Na2Ba3Sr3Ca2B6N12 (R-3m) was studied in an estimate of Ce³⁺'s light (PBEsol ΔSCF and a learned potential's force constants, scaled to measurement), where its est. Ce(III) 5d-to-4f transition energy in emission equals 2.41 eV.